r²SCAN, harmonic gives Co2NiBe2B (#63) (element: Ni) a ratio of the lowest phonon gap's upper edge to its lower (1 if there is no gap) by r2SCAN of 1.02, a zero-point energy by r2SCAN of 68.1 meV per atom, a vibrational entropy at 298 K by r2SCAN of 99.0 J/(mol K), a mean frequency of Ni's vibrations by r2SCAN of 249 cm⁻¹, a mean force constant of Ni by r2SCAN of 242 N/m and a root-mean-square displacement of Ni along one axis at 0 K by r2SCAN of 0.036 Å. a learned potential, harmonic, on a structure that the potential relaxed and DFT didn't gives LiGdO2 (#62) a ratio of the lowest phonon gap's upper edge to its lower (1 if there is no gap) by a learned potential of 1, a zero-point energy by a learned potential of 60.7 meV per atom and a vibrational entropy at 298 K by a learned potential of 82.0 J/(mol K). PBEsol, quasi-harmonic to first order, at constant pressure, with the electrons' part, if any gives LiSi (I41/a) a heat capacity at constant pressure at 300 K by PBEsol of 43.4 J/(mol K). PBEsol with the coupling to phonons predicts that SrPtAs (#194) has a Sommerfeld coefficient γ of 8.94 mJ/(mol K²). Measurements on it find a Sommerfeld coefficient of 7.32 mJ/(mol K²). DFT (PBEsol) predicts that rock-salt lithium hydride (LiH) (at 10 gigapascals) has a mean linear thermal expansion coefficient at 300 K of 12.49 10⁻⁶/K, a mean Grüneisen parameter at 300 K of 0.915, a heat capacity at constant pressure at 300 K of 22.42 J/(mol K) and an entropy at 298.15 K of 13.384 J/(mol K). As measured, LiH (Fm-3m) at ambient pressure has a heat capacity of 28.1 J/(mol K) (300 K). As measured, LiH (NaCl type, Fm-3m) at ambient pressure has a linear thermal expansion coefficient of 36.1 10⁻⁶/K (293 K, true coefficient, dilatometry). As measured, LiH (cubic, Fm-3m) at ambient pressure has a standard entropy of 20 J/(mol K). r²SCAN+rVV10, harmonic gives BrF5 (I4) a ratio of the lowest phonon gap's upper edge to its lower (1 if there is no gap) by r2SCAN of 2.36, a zero-point energy by r2SCAN of 56.9 meV per atom and a vibrational entropy at 298 K by r2SCAN of 166.2 J/(mol K). a learned potential, quasi-harmonic to first order, at constant pressure, on a structure that the potential relaxed and DFT didn't gives CaZr4P5 (#87) a heat capacity at constant pressure at 300 K by a learned potential of 224 J/(mol K). r²SCAN+rVV10, harmonic predicts that ZrTeSe (#156) (at: A) has a ratio of the lowest phonon gap's upper edge to its lower (1 if there is no gap) by r2SCAN of 1, a zero-point energy by r2SCAN of 24.1 meV per atom, a vibrational entropy at 298 K by r2SCAN of 117.6 J/(mol K) and a lowest phonon at A (negative if imaginary) by r2SCAN of 24 cm⁻¹. DFT (PBEsol) predicts that NbIr3 (Pm-3m) has a mean linear thermal expansion coefficient at 300 K of 5.926 10⁻⁶/K, a mean Grüneisen parameter at 300 K of 2.282, a heat capacity at constant pressure at 300 K of 97.00 J/(mol K) and an entropy at 298.15 K of 131.48 J/(mol K). PET-OMAD-S (machine-learned potential) predicts that SnSiGe2 (#115) has a lowest optical phonon at the zone centre (negative if imaginary) of 55.18 cm⁻¹, a mean linear thermal expansion coefficient at 300 K of 4.512 10⁻⁶/K, a thermal expansion coefficient across the c axis at 300 K of -3.614 10⁻⁶/K, a thermal expansion coefficient along the c axis at 300 K of 20.76 10⁻⁶/K, a mean Grüneisen parameter at 300 K of 0.524 and a heat capacity at constant pressure at 300 K of 91.80 J/(mol K). a learned potential, harmonic, at constant volume, on a structure that the potential relaxed and DFT didn't predicts that TaO2(ClO2) (#4) has a harmonic heat capacity at 298 K by a learned potential of 112.8 J/(mol K). PET-OMAD-S (machine-learned potential) gives BaSr3O4 (#221) a mean linear thermal expansion coefficient at 300 K of 15.41 10⁻⁶/K, a mean Grüneisen parameter at 300 K of 1.849, a heat capacity at constant pressure at 300 K of 188.24 J/(mol K) and an entropy at 298.15 K of 252.72 J/(mol K). PET-OMAD-S (machine-learned potential) gives osmium dioxide (OsO2) (#136) a lowest optical phonon at the zone centre (negative if imaginary) of 155.2 cm⁻¹, a mean linear thermal expansion coefficient at 300 K of 2.360 10⁻⁶/K, a mean Grüneisen parameter at 300 K of 0.700, a heat capacity at constant pressure at 300 K of 54.24 J/(mol K) and an entropy at 298.15 K of 52.68 J/(mol K). Measurements on it find a linear thermal expansion coefficient of 2.1 10⁻⁶/K (rutile, in the basal plane, 298 K), a heat capacity of 13.646 cal/(mol K) (298 K) and a standard entropy of 12.4 cal/(mol K) (298 K). r²SCAN, quasi-harmonic to first order, at constant pressure, with the electrons' part, if any predicts that SrCdSbH (#129) has a heat capacity at constant pressure at 300 K by r2SCAN of 84.4 J/(mol K). PBEsol, harmonic predicts that layered lithium cobalt oxide (LiCoO2) has a ratio of the lowest phonon gap's upper edge to its lower (1 if there is no gap) by PBEsol of 1, a zero-point energy by PBEsol of 76.3 meV per atom, a vibrational entropy at 298 K by PBEsol of 54.0 J/(mol K) and a harmonic heat capacity at 298 K by PBEsol of 72.0 J/(mol K). When it is measured, the standard entropy is 52.44 J/(mol K) (298.15 K, adiabatic calorimetry) and the heat capacity is 71.56 J/(mol K) (298.15 K, adiabatic calorimetry). r²SCAN, harmonic, at constant volume predicts that delafossite copper indium oxide (CuInO2) (#166) has a harmonic heat capacity at 298 K by r2SCAN of 80.0 J/(mol K).